DFT results

[DFT (PBEsol)] Nb3Al5 [Cmmm] (remark: without LO-TO splitting): highest optical phonon frequency at Γ = 352 cm⁻¹
[DFT (PBEsol)] Mg2PdAl [P63/mmc] (remark: without LO-TO splitting): highest optical phonon frequency at Γ = 323 cm⁻¹
[r2SCAN+U] FeB2O4 [P-1] (remark: without LO-TO splitting): highest optical phonon frequency at Γ = 1126 cm⁻¹
[r2SCAN meta-GGA] Cd2HgZnTe4 [Pmm2] (remark: without LO-TO splitting): highest optical phonon frequency at Γ = 170 cm⁻¹
[DFT (PBEsol)] Mg2Co3In [Cmmm] (remark: without LO-TO splitting): highest optical phonon frequency at Γ = 334 cm⁻¹
[r2SCAN meta-GGA] Ca3Sn2PbSe6 [C2/m] (remark: without LO-TO splitting): highest optical phonon frequency at Γ = 177 cm⁻¹
[r2SCAN meta-GGA] MnIrS3 [R-3] (remark: without LO-TO splitting): highest optical phonon frequency at Γ = 383 cm⁻¹
[r2SCAN+rVV10] thallium tetrachlorogallate [Pnma] (remark: has imaginary modes; without LO-TO splitting): highest optical phonon frequency at Γ = 393 cm⁻¹
[MACE-MPA-0 (machine-learned potential)] ScHf3Co8 [R3m] (remark: without LO-TO splitting): highest optical phonon frequency at Γ = 302 cm⁻¹
[r2SCAN+rVV10] GST124 [R3m] (remark: without LO-TO splitting): highest optical phonon frequency at Γ = 186 cm⁻¹; vs experimental value: GeSb2Te4 (alloy, R-3m): highest zone-centre phonon = 172.5 cm⁻¹ (film, Raman scattering at 633 nm)
[DFT (PBEsol)] NaYSSe [R3m] (remark: without LO-TO splitting): highest optical phonon frequency at Γ = 258 cm⁻¹
[r2SCAN meta-GGA] cadmium oxalate [P21/c] (remark: without LO-TO splitting): highest optical phonon frequency at Γ = 1627 cm⁻¹